According to PBE0, In2Ga3P4Sb (R3m) ((0001)-plane biaxial strain: -0.8%) has a cell volume per atom of 23.8 Å³/atom. At the BEEF-vdW level, Sc2RuCo (P4/mmm) shows a cell volume per atom of 16.0 Å³/atom. According to DFT-LDA, ordered CdSe0.125Te0.875 (Pmm2) has a cell volume per atom of 32.7 Å³/atom. In the lab, LaCo5 (P6/mmm) shows a volume of 14.96 Å³/atom (diffraction). At the revTPSS level, CaCu5-type LaCo5 shows a cell volume per atom of 13.9 Å³/atom. At the HSE06 hybrid DFT level, Hf6PtAl2 (P-62m) shows a cell volume per atom of 20.3 Å³/atom. According to r2SCAN meta-GGA, Ti2Nb3Fe (R-3m) has a cell volume per atom of 17.0 Å³/atom. When SrC2 (I4/mmm) is measured, the volume is 19.09 Å³/atom (diffraction). At the r2SCAN meta-GGA level, strontium acetylide (I4/mcm) shows a cell volume per atom of 17.3 Å³/atom. According to DFT (PBEsol), Fe4Co2PtNi3 (Amm2) (P = 9 GPa) has a cell volume per atom of 10.8 Å³/atom.